Computed values

tetragonal YAmV2O8 (I-4m2) by DFT-r2SCAN -> cell volume per atom 13.8 Å³/atom
hexagonal SnNbSe2 (P-6m2) by r2SCAN+rVV10 -> cell volume per atom 23.4 Å³/atom
tetragonal Th5Ge4As (I4/m) by r2SCAN+rVV10 -> cell volume per atom 27.8 Å³/atom
tetragonal SrCuAl3 (I4mm) by DFT-r2SCAN -> cell volume per atom 20.2 Å³/atom
monoclinic PbSi4GeC4 (Cm) by DFT-PBEsol -> cell volume per atom 13.4 Å³/atom
hexagonal Re2C (P6_3/mmc) by DFT-r2SCAN -> cell volume per atom 11.5 Å³/atom
cubic Rb2PbNpO6 (Fm-3m) by DFT-r2SCAN -> cell volume per atom 15.5 Å³/atom
CuNbO3 (C2/m), +4.5% uniaxial strain along [100] by DFT-r2SCAN -> cell volume per atom 14.1 Å³/atom; vs experimental value: unstrained CuNbO3 (C2/m): volume 13.54 Å³/atom (diffraction)
orthorhombic HfRh6Au2 (Immm) by DFT-PBEsol -> cell volume per atom 15.0 Å³/atom
TaV5Cr6 (Cmmm) by DFT-r2SCAN -> cell volume per atom 13.2 Å³/atom
LaNiPd (Immm) by DFT-r2SCAN -> cell volume per atom 20.9 Å³/atom
monoclinic Mg3IrO5 (C2/m), spin polarisation off by DFT-r2SCAN -> cell volume per atom 10.3 Å³/atom
orthorhombic zirconium diselenide (Pbca) by PET-OMat-S (machine-learned potential) -> cell volume per atom 23.3 Å³/atom
tetragonal Co2PdFe9 (P4/mmm) by DFT-PBEsol -> cell volume per atom 11.5 Å³/atom
monoclinic Y5AlTe4 (C2/m) by DFT-r2SCAN -> cell volume per atom 29.3 Å³/atom
monoclinic Cu2Au2Ga (C2/c) by DFT-r2SCAN -> cell volume per atom 14.6 Å³/atom
tetragonal Hf2Co2Ag (P4/mbm) by DFT (LDA) -> cell volume per atom 15.0 Å³/atom
stannite-type Cu2HgSnSe4, uniaxial strain ε = +1% along [110] by DFT-r2SCAN -> cell volume per atom 24.8 Å³/atom; vs experimental value: unstrained Cu2HgSnSe4 (I-42m): volume 24.25 Å³/atom (diffraction)
tetragonal ordered Mg0.25Cd0.5Hg0.25S (I-42m), -1% (001) biaxial strain by DFT-PBEsol -> cell volume per atom 24.1 Å³/atom
trigonal GeSn6C (P3m1), -1.2% (0001) biaxial strain by DFT-r2SCAN -> cell volume per atom 28.1 Å³/atom
monoclinic Cu2CdSiSeTe3 (Cm) by DFT-HSE06 -> cell volume per atom 26.8 Å³/atom
monoclinic Cs4V2S7 (C2/m) by r2SCAN+rVV10 -> cell volume per atom 32.9 Å³/atom
trigonal Rh2Al2Sn (P-3m1) by MS-PBEl -> cell volume per atom 16.8 Å³/atom
Sc(SO4)(OH) (C2/c) by DFT-r2SCAN -> cell volume per atom 11.8 Å³/atom
triclinic MgCu2SiSSe3 (P1), P1 chemical order, 50% hetero-pairs by r2SCAN+D4 -> cell volume per atom 20.8 Å³/atom
monoclinic ordered MgGeP1.5As0.5 (C2), P1 chemical order, 67% hetero-pairs by DFT-r2SCAN -> cell volume per atom 22.7 Å³/atom
orthorhombic Cu5AuGe (Cmmm) by DFT-r2SCAN -> cell volume per atom 14.0 Å³/atom
trigonal SnSi5 (P3m1) by GFN1-xTB (tight binding) -> cell volume per atom 23.5 Å³/atom
monoclinic Ca4CdCuO6 (C2/m) by MACE-MPA-0 (machine-learned potential) -> cell volume per atom 13.8 Å³/atom
orthorhombic Mg8Rh2Ag (Cmmm) by DFT-r2SCAN -> cell volume per atom 18.9 Å³/atom
rhombohedral K3Ac3PuSe8 (R-3m) by r2SCAN+rVV10 -> cell volume per atom 35.2 Å³/atom
monoclinic RaAu2(SO4)4 (C2/m) by DFT-r2SCAN -> cell volume per atom 17.1 Å³/atom